According to r2SCAN, Ti$_{4}$GeSi$_{3}$ [P2$_{1}$/m] has a bulk resistivity at room temperature of 25.0 micro-ohm cm.
According to r2SCAN, nickel zinc selenide (Ni$_{5}$ZnSe) [P4/mmm] (remark: doubtful) has a bulk resistivity at room temperature of 35.3 micro-ohm cm.
At the r2SCAN level, the Sc-Zr-Mo compound ScZrMo$_{4}$ [F$\bar{4}$3m] shows a bulk resistivity at room temperature of 20.3 micro-ohm cm.
According to r2SCAN, barium yttrium sulfide (BaY$_{2}$S$_{3}$) [P$\bar{3}$m1] has a bulk resistivity at room temperature of 28.0 micro-ohm cm.
According to PBEsol+SOC, TaTe3 [Cmcm] has a bulk resistivity at room temperature of 52.0 micro-ohm cm.
According to r2SCAN, scandium titanium nitride (ScTi$_{2}$N$_{3}$) [Immm] has a bulk resistivity at room temperature of 19.0 micro-ohm cm.
According to PBEsol, the Ca-Y-Pt compound CaY$_{2}$Pt$_{3}$ [P4/mmm] (on the lattice of CaSc2Pt3) has a bulk resistivity at room temperature of 6.8 micro-ohm cm.
According to PBEsol, the V-Mo compound VMo [Cmmm] has a bulk resistivity at room temperature of 6.5 micro-ohm cm.
According to PBEsol, scandium tin nitride (Sc$_{3}$SnN$_{2}$) [P6$_{3}$/mmc] has a bulk resistivity at room temperature of 13.0 micro-ohm cm.
According to PBEsol+SOC, L12 Pb$_{3}$La has a bulk resistivity at room temperature of 42.0 micro-ohm cm.
According to PBEsol+SOC, the Y-Cu-Au-Al compound Y$_{2}$CuAuAl$_{6}$ [P4mm] has a bulk resistivity at room temperature of 18.0 micro-ohm cm.
At the r2SCAN level, In$_{4}$Sb$_{3}$Se [I$\bar{4}$2m] shows a bulk resistivity at room temperature of 66.0 micro-ohm cm.
At the r2SCAN level, ScGeSe [P4/nmm] shows a bulk resistivity at room temperature of 24.0 micro-ohm cm.
According to r2SCAN, Ti4SiC2Sb [P-6m2] has a bulk resistivity at room temperature of 21.2 micro-ohm cm.
At the r2SCAN level, C14 Mg$_{2}$Sr shows a bulk resistivity at room temperature of 23.0 micro-ohm cm.
At the PBEsol level, molybdenum iridium silicide (MoIr$_{2}$Si$_{2}$) [P$\bar{3}$m1] shows a bulk resistivity at room temperature of 28.7 micro-ohm cm.
At the PBEsol level, Co2FeGa [P4/mmm] shows a bulk resistivity at room temperature of 11.0 micro-ohm cm. As measured, Co2FeGa (Fm-3m) has a resistivity of 20 μΩ cm (polycrystal, 295 K, DC four-terminal).
At the r2SCAN level, CaLaZn [I4mm] shows a bulk resistivity at room temperature of 104.8 micro-ohm cm.